{"compound": "bcc tungsten", "system": "-1% uniaxial strain along [110]", "lab value": "unstrained W (Im-3m): volume 15.85 Å³/atom (298 K, diffraction)", "method": "r2SCAN", "cell volume per atom [Å³/atom]": 15.9}
{"compound": "orthorhombic Ag2Cu6Rh", "space_group": "Imm2", "method": "HSE06", "cell volume per atom [Å³/atom]": 13.5}
{"compound": "tetragonal In3ZnBa", "space_group": "I-4m2", "method": "r2SCAN", "cell volume per atom [Å³/atom]": 28.0}
{"compound": "trigonal In2Cu2Sb", "space_group": "P-3m1", "method": "r2SCAN+rVV10", "cell volume per atom [Å³/atom]": 20.4}
{"compound": "tetragonal ScNdAs", "space_group": "I4/mmm", "method": "HSE06", "cell volume per atom [Å³/atom]": 23.9}
{"compound": "monoclinic RaBOF3", "space_group": "P21/c", "method": "r2SCAN", "cell volume per atom [Å³/atom]": 13.8}
{"compound": "monoclinic PtMgF6", "space_group": "C2/m", "method": "r2SCAN+rVV10", "cell volume per atom [Å³/atom]": 12.2}
{"compound": "tetragonal In3NiAg12", "space_group": "P4/mmm", "system": "+2.4% uniaxial strain along [001]", "method": "PBEsol", "cell volume per atom [Å³/atom]": 17.1}